Q: What does DFT-r2SCAN give for Pr4PtP3 in Pm-3m?
A: The volume is 26.6 Å³/atom.

Task: estimate the DFT-PBE result for tetragonal ZrScN₂ (zirconium scandium nitride) in P4/mmm, No. 123.
Answer: volume 11.8 Å³/atom

Task: estimate the r²SCAN+rVV10 result for CdZnS2 in Pna21.
Answer: volume 22.0 Å³/atom

Q: What does LAK give for zinc-blende ZnSe?
A: The volume is 23.9 Å³/atom.
When ZnSe (F-43m) is measured, the volume is 22.55 Å³/atom (diffraction).

Task: estimate the DFT-r2SCAN result for Rh4Si3P in R3.
Answer: volume 12.9 Å³/atom

Task: estimate the DFT-r2SCAN result for tetragonal SnPbTe₂ (tin lead telluride) in P4/mmm, No. 123.
Answer: volume 33.5 Å³/atom

Q: What does DFT-r2SCAN give for rhombohedral SmSn₄Sb₃Te₂ in R3̄m, No. 166?
A: The volume is 31.5 Å³/atom.

Task: estimate the DFT-PBEsol result for half-Heusler TiRhSb.
Answer: volume 18.6 Å³/atom

Task: estimate the DFT-r2SCAN result for cubic elemental rubidium in Im3̄m, No. 229.
Answer: volume 93.8 Å³/atom
In experiments on it, the volume is 88.56 Å³/atom (90 K, diffraction).

Q: What does r²SCAN+rVV10 give for triclinic Na₅LiB₂P₄ in P1̄, No. 2?
A: The volume is 21.4 Å³/atom.

Q: What does MACE-MPA-0+D3(BJ) (machine-learned potential) give for trigonal ordered ZnS₀.₅Te₀.₅ in P3m1, No. 156?
A: The volume is 23.7 Å³/atom.

Q: What does vdW-DF3-opt2 give for orthorhombic lead bismuth oxybromide in Cmcm, No. 63?
A: The volume is 20.7 Å³/atom.

Q: What does DFT-PBE give for Li5BrCl4 in Cmcm?
A: The volume is 21.0 Å³/atom.

Q: What does r²SCAN+rVV10 give for trigonal RuTcCl₆ (ruthenium technetium chloride) in P3̄1m, No. 162?
A: The volume is 23.2 Å³/atom.

Task: estimate the DFT-PBE result for cubic Sc-Ru compound ScRu₂ in Fd3̄m, No. 227.
Answer: volume 16.4 Å³/atom

Task: estimate the r²SCAN+D3(BJ) result for WMo3Se3Te5 in Pm (+3% biaxial strain in the (001) plane).
Answer: volume 24.4 Å³/atom

Q: What does DFT-r2SCAN give for rhombohedral NaHoO₂ (sodium holmium oxide) in R3̄m, No. 166?
A: The volume is 13.5 Å³/atom.

Q: What does DFT-r2SCAN give for cubic MgMnGe (magnesium manganese germanide) in F4̄3m, No. 216?
A: The volume is 19.8 Å³/atom.
Experimentally, MgMnGe (P4/nmm) has a volume of 17.21 Å³/atom (diffraction).

Q: What does DFT-r2SCAN give for monoclinic TaRh₂B₂ (tantalum rhodium boride) in Cc, No. 9?
A: The volume is 11.2 Å³/atom.

Task: estimate the DFT-r2SCAN result for monoclinic Rb₇Br₉ (rubidium bromide) in P2/m, No. 10.
Answer: volume 42.0 Å³/atom

Q: What does DFT-PBEsol give for trigonal BeZnS₂ (beryllium zinc sulfide) in P3m1, No. 156 (-1% [0001] uniaxial strain)?
A: The volume is 16.6 Å³/atom.

Task: estimate the DFT-r2SCAN result for orthorhombic VZnB (vanadium zinc boride) in Cmcm, No. 63.
Answer: volume 10.8 Å³/atom

Task: estimate the r²SCAN+rVV10 result for YFe2O4 in R-3m.
Answer: volume 12.2 Å³/atom

Task: estimate the SCAN result for rock-salt lead monoselenide.
Answer: volume 29.1 Å³/atom
In experiments on it, the volume is 28.71 Å³/atom (diffraction).